Formula  Space group  System  experimental value  Method  V/N [Å^3/atom]
C6H4BCl3N2Se  No. 12  -  volume = 14.43 Å³/atom (296 K, diffraction)  r2SCAN+rVV10  14.0
Ir3BSb  No. 11  -  -  r2SCAN+rVV10  14.7
Pt4Ge5  No. 62  -  -  DFT (r2SCAN)  17.1
RbFeF4  No. 123  -  RbFeF4 (Pbcm): volume = 15.30 Å³/atom (diffraction)  r2SCAN+U  16.2
MgFeAg2  No. 51  -  -  DFT (r2SCAN)  16.2
Y3MgAu2  No. 123  -  -  DFT (r2SCAN)  24.6
Hf3B4  Immm  at 15 GPa  -  DFT (PBEsol)  10.7
ZrPtGa5  No. 123  -  -  DFT (LDA)  16.7
NiPbF6  No. 148  -  volume = 13.71 Å³/atom (diffraction)  r2SCAN0  13.4
CoTiMoS6  No. 166  -  -  r2SCAN+rVV10  17.6
Sr2Sc2O5  P4/mmm  -  -  DFT (r2SCAN)  14.5
Y2RhGe3  No. 25  -  -  DFT (r2SCAN)  20.5
Na2CeMgS4  No. 10  -  -  DFT (r2SCAN)  21.8
LaAs2  No. 14  -  LaAs2 (Cc): volume = 24.90 Å³/atom (295 K, diffraction)  r2SCAN+rVV10  25.1
Rb3DyY2Se6  No. 12  -  -  r2SCAN+rVV10  30.1
Ca3Zn3Hg  No. 44  -  -  DFT (PBEsol)  24.2